First-principles data

formula & space group & case & functional & result & observed \\
\hline
orthorhombic CdZnCo2F8 (cadmium zinc cobalt fluoride) & Cmmm & - & r²SCAN+U & maximum spin moment within an atomic sphere 2.64 Bohr magnetons & - \\
Cs2CrO4 & Pnma & - & HSE06+D3 & computed band gap E_g 4.80 eV & - \\
orthorhombic Ni5CuB2 (nickel copper boride) & Immm & - & DFT (r2SCAN) & avg. Bader vol. (Ni) 10.4 Å^3; avg. Bader vol. (Cu) 11.8 Å^3; avg. Bader vol. (B) 7.0 Å^3 & - \\
Ga3Cl7 & Pna21 & - & r²SCAN+rVV10 & cell volume per atom 26.4 Å^3/atom & volume 27.80 Å³/atom (diffraction) \\
SrZnO2 & R-3m & +1% biaxial strain in the (10-10) plane & hybrid DFT (HSE06) & computed smallest valence-to-conduction band gap at the same k-point 4.351 eV; hole effective mass (harmonic mean over directions) 1.388 m_e; strain energy per atom 1.557 meV atom⁻¹; mean biaxial stress (tension positive) 1.422 GPa & SrZnO2 (Pnma): band gap 3.95 eV (nanostructure, optical absorption edge) \\
BiSbS3 & C2/m & - & r²SCAN+rVV10 & energy above the hull (EAH) 89 meV atom⁻¹; cohesive energy E_c 3.21 eV/atom; theoretical density 5.56 g/cc; DFT+SOC formation energy -0.231 eV/atom & - \\
tetragonal CsK2CdBr5 (cesium potassium cadmium bromide) & I4/mcm & - & r²SCAN+rVV10 & effective hole mass parallel to the ab plane 4.7 m_e; hole effective mass along [001] 2.6 m_e & - \\
monoclinic CuNb(PO4)2 & P21/m & at 600 K & DFT (r2SCAN) & lattice thermal conductivity κ_L 1.8 W/m·K; lattice thermal conductivity κ_pure of isotopically pure material 1.8 W/m·K; lattice thermal conductivity including grain-boundary scattering (100 nm grains) 1.6 W/m·K; lattice component of thermal diffusivity 0.64 mm²/s; ρc_v 2.88 MJ/(m³ K); heat-capacity-weighted relative anharmonic linewidth (% of phonon frequency) 5.2 & - \\
monoclinic Na2Cu(CO3)(SO4) & P21/m & - & DFT (r2SCAN) & energy above the hull (EAH) 32 meV atom⁻¹; cohesive energy E_c 4.64 eV/atom; theoretical density 2.88 g/cc & - \\
cubic K3PoF & Pm-3m & - & r²SCAN+rVV10 shifted to the HSE06 gap & refractive index in the long-wavelength limit 1.99; ε_∞ 3.96; optical constant n at 589 nm 2.13; direct absorption onset at α = 1 μm⁻¹ 2.76 eV; computed onset–gap separation (E_onset − E_gap) 0.02 eV; direct absorption onset at α = 10 μm⁻¹ 3.51 eV & - \\
rhombohedral Sr7Zr(BO3)6 & R-3 & at 300 K & DFT (r2SCAN) & force from third-order IFCs as % of that from second-order IFCs at classical thermal displacements 14; four-phonon percentage of the total scattering rate of heat-carrying phonons 22; off-diagonal contribution to lattice thermal conductivity in percent 42 & - \\
monoclinic Sr2Ag3Au intermetallic & Cm & - & DFT (r2SCAN) & modulus of elasticity in shear 19.9 GPa; Young's modulus 52.7 GPa; negative ratio of transverse to axial strain 0.33; theoretical density 7.64 g/cc; K 49.3 GPa; universal anisotropy factor A_U 0.37 & - \\
monoclinic PbGaNbO5 (lead gallium niobium oxide) & C2/c & - & DFT (r2SCAN) & E_f -2.27 eV/atom & - \\
tetragonal Mg4Cu3In intermetallic & P4/mmm & - & r²SCAN+D3(BJ) & computed band gap E_g 0.00 eV & - \\
NiSc2B4O10 & P21/c & - & r²SCAN+U & average Bader charge of Ni 1.32 e; average Bader charge of Sc 2.16 e; average Bader charge of B 2.43 e; average Bader charge of O -1.54 e & - \\
monoclinic C12H10O2PbS2 & P21/c & - & r²SCAN+rVV10 & EFG V_zz (S) 16.5 ×10²¹ V/m²; η_Q(S) 0.18; S quadrupolar coupling constant C_Q (absolute value) 27.7 MHz; highest S NQR frequency 13.9 MHz & - \\